DFT-r2SCAN run on rhombohedral Sc4NiZn2Ga (R-3m) finished: shear modulus = 49.0 GPa, Young's modulus = 125 GPa, Poisson ratio = 0.27, density = 5.14 g/cm³, hydrostatic bulk modulus = 90.7 GPa, universal anisotropy index = 0.73
DFT-r2SCAN run on tetragonal La2Ni3GaSi4 (P-4m2) finished: shear modulus = 68.1 GPa, Young's modulus = 172 GPa, Poisson ratio = 0.27, density = 6.37 g/cm³, hydrostatic bulk modulus = 123 GPa, universal anisotropy index = 0.32
DFT-r2SCAN run on cubic Mg5Pd10Si16 (F-43m) finished: shear modulus = 65.7 GPa, Young's modulus = 168 GPa, Poisson ratio = 0.28, density = 5.46 g/cm³, hydrostatic bulk modulus = 125 GPa, universal anisotropy index = 0.03
r2SCAN+U run on Ba2Pt2O5 (P21/m) finished: shear modulus = 32 GPa, Young's modulus = 83 GPa
r2SCAN+U run on triclinic MgGa2VO6 (P1) finished: shear modulus = 92.0 GPa, Young's modulus = 239 GPa, Poisson ratio = 0.30, density = 5.25 g/cm³, hydrostatic bulk modulus = 198 GPa, universal anisotropy index = 0.36
DFT-r2SCAN run on cubic Ba3SrNi (Pm-3m) finished: shear modulus = 9.0 GPa, Young's modulus = 22.3 GPa, Poisson ratio = 0.24, density = 3.72 g/cm³, hydrostatic bulk modulus = 14.5 GPa, universal anisotropy index = 0.06
r2SCAN+U run on monoclinic Mn2Sn3O8 (C2/m) finished: shear modulus = 44.1 GPa, Young's modulus = 119 GPa, Poisson ratio = 0.35, density = 5.83 g/cm³, hydrostatic bulk modulus = 126 GPa, universal anisotropy index = 2.8
r2SCAN+rVV10 run on monoclinic C10H6F4O4 (P2_1/c) finished: shear modulus = 5.2 GPa, Young's modulus = 13.9 GPa, Poisson ratio = 0.34, density = 1.87 g/cm³, hydrostatic bulk modulus = 13.8 GPa, universal anisotropy index = 1.6
DFT-r2SCAN run on hexagonal HfTiZnN (P6_3mc) finished: shear modulus = 96 GPa, Young's modulus = 238 GPa
DFT-r2SCAN run on Pt3Te2 (P-3m1) finished: shear modulus = 5 GPa, Young's modulus = 14 GPa
DFT-r2SCAN run on hexagonal titanium(II) telluride (P6_3/mmc) finished: shear modulus = 44 GPa, Young's modulus = 107 GPa
DFT-r2SCAN run on Rh4Zn3Ge (Im-3m) finished: shear modulus = 92 GPa, Young's modulus = 240 GPa
DFT-r2SCAN run on rhombohedral NaZr2TaN4 (R-3m) finished: shear modulus = 104 GPa, Young's modulus = 258 GPa
DFT-r2SCAN run on tetragonal ordered SrRh2In0.5Ga1.5 (P-4m2) finished: shear modulus = 31.7 GPa, Young's modulus = 86.1 GPa, Poisson ratio = 0.36, density = 7.65 g/cm³, hydrostatic bulk modulus = 101 GPa, universal anisotropy index = 0.15
DFT-r2SCAN run on triclinic Ag2Cu(NO3)4 (P-1) finished: shear modulus = 6.4 GPa, Young's modulus = 17.4 GPa, Poisson ratio = 0.37, density = 3.67 g/cm³, hydrostatic bulk modulus = 17.1 GPa, universal anisotropy index = 5.8
r2SCAN+U run on α-Sr2V2O7 (P-1) finished: shear modulus = 25 GPa, Young's modulus = 67 GPa
DFT-r2SCAN run on wurtzite zinc monoselenide (P6_3mc) finished: shear modulus = 29.5 GPa, Young's modulus = 76.8 GPa, Poisson ratio = 0.30, density = 5.26 g/cm³, hydrostatic bulk modulus = 64.8 GPa, universal anisotropy index = 0.23 [measured: density 5.266 g/cm³ (wurtzite); ZnSe (F-43m): shear modulus 29.1 GPa, Young's modulus 70.9 GPa, Poisson's ratio 0.28 (polycrystal, CVD), bulk modulus 62.4 GPa]
DFT-r2SCAN run on cubic Hf6Ni16Si7 (Fm-3m) finished: shear modulus = 117 GPa, Young's modulus = 296 GPa, Poisson ratio = 0.27, density = 10.1 g/cm³, hydrostatic bulk modulus = 215 GPa, universal anisotropy index = 0.01
DFT-r2SCAN run on orthorhombic Ag3Al (Pmmn) finished: shear modulus = 23.8 GPa, Young's modulus = 66.7 GPa, Poisson ratio = 0.40, density = 8.75 g/cm³, hydrostatic bulk modulus = 108 GPa, universal anisotropy index = 1.8 [measured: Ag3Al (Mn type (cP20), P4332): density 8.7 g/cm³]
DFT-r2SCAN run on tetragonal Ca2NiAu3Al4 (P-4m2) finished: shear modulus = 25.1 GPa, Young's modulus = 68.9 GPa, Poisson ratio = 0.37, density = 7.23 g/cm³, hydrostatic bulk modulus = 89.1 GPa
DFT-r2SCAN run on tetragonal SrCr2P2 (I4/mmm) finished: shear modulus = 38.5 GPa, Young's modulus = 96.3 GPa, Poisson ratio = 0.25, density = 4.46 g/cm³, hydrostatic bulk modulus = 64.4 GPa, universal anisotropy index = 0.26
DFT-r2SCAN run on hexagonal YMgAg2 (P6_3/mmc) finished: shear modulus = 25.0 GPa, Young's modulus = 67.2 GPa, Poisson ratio = 0.34, density = 6.28 g/cm³, hydrostatic bulk modulus = 71.3 GPa, universal anisotropy index = 0.10
DFT-r2SCAN run on rhombohedral NaBa3NbO6 (R-3c) finished: shear modulus = 43 GPa, Young's modulus = 112 GPa
DFT-r2SCAN run on cubic FrAu (Pm-3m) finished: shear modulus = 8 GPa, Young's modulus = 20 GPa
DFT-r2SCAN run on CaAlSn (P63/mmc) finished: shear modulus = 33.5 GPa, Young's modulus = 81.2 GPa, Poisson ratio = 0.21, density = 3.96 g/cm³, hydrostatic bulk modulus = 44.2 GPa, universal anisotropy index = 0.29
DFT-r2SCAN run on HfMnAl (Imma) finished: shear modulus = 87.3 GPa, Young's modulus = 206 GPa, Poisson ratio = 0.18, density = 8.64 g/cm³, hydrostatic bulk modulus = 108 GPa, universal anisotropy index = 0.06
r2SCAN+U run on triclinic Co3Cr4(PO4)6 (P-1) finished: shear modulus = 73.0 GPa, Young's modulus = 187 GPa, Poisson ratio = 0.28, density = 3.96 g/cm³, hydrostatic bulk modulus = 143 GPa, universal anisotropy index = 0.48
r2SCAN+U run on monoclinic KBaGdMo3O12 (Cc) finished: shear modulus = 28 GPa, Young's modulus = 73 GPa
DFT-r2SCAN run on cubic MgTiRuSi (F-43m) finished: shear modulus = 69 GPa, Young's modulus = 182 GPa
r2SCAN+rVV10 run on monoclinic ordered CdSb0.75As0.25 (P2_1) finished: shear modulus = 22 GPa, Young's modulus = 58 GPa
DFT-r2SCAN run on monoclinic SrGaF5 (C2/c) finished: shear modulus = 26.4 GPa, Young's modulus = 70.4 GPa, Poisson ratio = 0.33, density = 3.86 g/cm³, hydrostatic bulk modulus = 70.1 GPa, universal anisotropy index = 7.4
DFT-r2SCAN run on tetragonal Sm4Co3Ga16 (P4/mmm) finished: shear modulus = 65.8 GPa, Young's modulus = 160 GPa, Poisson ratio = 0.22, density = 7.78 g/cm³, hydrostatic bulk modulus = 94.1 GPa, universal anisotropy index = 0.09